formula	symmetry	method	V/N [Å³/atom]	observed
Y2ScIn3N6	Pm, no. 6	r2SCAN	15.3	-
NbMoRhAl	P4mm, no. 99	PET-OMat-S (machine-learned potential)	15.7	-
ZnNi2O4	I4_1/amd, no. 141	PBE	10.1	-
Lu2Po2Te	R-3m, no. 166	HSE06+D3	32.3	-
TaRuAs	F-43m, no. 216	r2SCAN	17.4	-
RbCr5Se8	C2/m	r2SCAN	22.1	-
OsSe2	Pa-3, no. 205	PET-OMAD-S (machine-learned potential)	17.4	volume = 17.52 Å³/atom (diffraction)
CaCrF4	I4/mcm, no. 140	PBE	13.5	-
SnIBr	Pnma, no. 62	rev-vdW-DF2	33.9	-
EuGdLuO4	Cmc2_1, no. 36	r2SCAN	14.5	-
CuGa5Se8	P-4, no. 81	r2SCAN	23.9	-
LiBiPd2O4	P4/nmm	PBE	13.5	volume = 13.00 Å³/atom (diffraction)